DFT results

[r2SCAN] hexagonal Er [P6_3/mmc]: volume = 31 Å³ per atom [observed: volume 30.64 Å³/atom (diffraction)]